Calculated properties

Calculations on MnVO3F3 (space group R3) with DFT (PBEsol) yield a maximum local magnetic moment of 2.15 μ_B, a magnetization of 0.00 T and an energy by which FM order is favored over the best competing order of -24 meV per magnetic atom. Calculations on GaZrRu2 (space group Fm-3m, cubic) with PBEsol with the coupling to phonons yield an electronic heat capacity coefficient γel of 13.14 mJ/(mol K²). With r2SCAN meta-GGA, we obtain for NaGaGe (space group P4/nmm) (no spin) a formation energy from the elements of -0.19 eV per atom. With r2SCAN meta-GGA, we obtain for PbZr2C MAX phase a net magnetization of 0.00 μB/atom. With PET-OMat-S+D3(BJ) (machine-learned potential), we obtain for ordered Al0.25Sc0.25In0.5N (space group R3m, rhombohedral) a lowest ω_opt(Γ) (< 0 if imaginary) of 101.6 1/cm, an average κL at 300 K of 6.717 W/(m·K), a phonon thermal conductivity perpendicular to the c-axis at 300 K of 7.151 W/(m·K) and an isotopically pure lattice thermal conductivity κ_pure at 300 K, averaged over x, y and z of 6.721 W/(m·K). With r2SCAN+D3(BJ), we obtain for Li6CSe (space group P-6m2, hexagonal) a density of states within about 0.2 eV of the Fermi energy of 0.083 states/eV per atom. Calculations on CaMgZnN2 (space group P3m1) with a fit to the RPA's screening (on r2SCAN's bands) yield a reciprocal screening length of 1.36 Å⁻¹. Experimentally, PtEr2 (Pnma) has a volume of 23.92 Å³/atom (diffraction). Calculations on PtEr2 (space group Pnma, orthorhombic) with r2SCAN meta-GGA yield a volume of 23.9 Å³/atom. Calculations on AgCuS2 (space group I-42d) with r2SCAN+rVV10 yield a D_calc of 5.04 g/cm3, a cohesive energy of 3.44 eV per atom and a total density of states (TDOS) at EF of 0.73 per eV per atom. Calculations on Ta3As2Te2 (space group R-3m, rhombohedral) with r2SCAN meta-GGA yield a formation energy from the elements of -0.51 eV per atom. With AM05, we obtain for a free-standing 2D crystal of ordered InSe0.5Te0.25S0.25 (remark: doubtful) an electron affinity (EA) of 4.30 eV. Calculations on Al2CuKSe4 (space group Ama2, orthorhombic) with r2SCAN+rVV10 yield a net magnetization of 0.00 μB/atom. With r2SCAN meta-GGA, we obtain for Au2MgGd (space group Fm-3m, cubic) a volume of 21.0 Å³/atom. With DFT (PBE), we obtain for a neutral oxygen vacancy (V_O) (site 2 of 6) in ordered In0.5Ga0.5AlO3 (space group Cm, monoclinic) (30-atom simulation cell, with respect to the elemental phases) an energy of formation of 5.87 eV. When KICl2 (P21/c) is measured, the volume is 33.47 Å³/atom (diffraction). Calculations on potassium iododichloride (space group P63/mmc, hexagonal) with DFT (PBE) yield a volume of 43.0 Å³/atom. With r2SCAN meta-GGA, we obtain for CsSbO2 (space group C2/c, monoclinic) an effective mass of electrons of 1.13 m_0. Calculations on RuFeCl6 (space group P312, trigonal) with r2SCAN+U yield a formation energy from the elements of -0.90 eV per atom. With PET-OMAD-S+D3(BJ) (machine-learned potential), we obtain for a free-standing 2D crystal of ZrSeS2 (space group Pm, monoclinic) (1 monolayer) a cleavage energy Ecl of 0.59 J/m2. As measured, Y2BaSe4 (Pnma) has a density of 5.17 g/cm³ (CaFe2O4 type, X-ray). With r2SCAN+rVV10, we obtain for Y2BaSe4 (space group Pnma, orthorhombic) a D_calc of 5.21 g/cm3, an E_compound − E_competing phases of -74 meV per atom and a cohesive energy of 5.43 eV per atom. With rev-vdW-DF2, we obtain for a free-standing 2D crystal of GeBi2Te4 (space group R3m, rhombohedral) (1 monolayer) a cleavage energy Ecl of 0.39 J/m2. With r2SCAN+U, we obtain for NiNaF4 (space group C2, monoclinic) a maximum local magnetic moment of 1.75 μ_B, a magnetization of 0.00 T and an energy by which FM order is favored over the best competing order of -3 meV per magnetic atom. Calculations on VMnBr4 (space group P21/c, monoclinic) with r2SCAN+U yield a maximum local magnetic moment of 4.54 μ_B, a magnetization of 0.00 T and an energy by which FM order is favored over the best competing order of -8 meV per magnetic atom. Calculations on L1₁-ordered CuPt with DFT (PBEsol) (remark: without LO-TO splitting) yield a highest optical phonon frequency at Γ of 244 1/cm. Measurements on ZnGeP2 (I-42d) find a hole mass of 0.5 m_e (260 to 430 K, transport). With r2SCAN meta-GGA, we obtain for zinc germanium diphosphide (space group Pmc21, orthorhombic) a mh* along the heaviest direction of 1.10 m_0, a VB1–VB2 splitting at the VBM of 0.30 eV, a closest approach in energy of the next band to the lowest conduction band in the vicinity of the CBM of 0.05 eV, a minimum VB1–VB2 splitting over states near the VBM of 0.22 eV, a magnitude of the exchange splitting of the conduction band edge of 0.00 eV and an abs(Ev↑ − Ev↓) of 0.00 eV.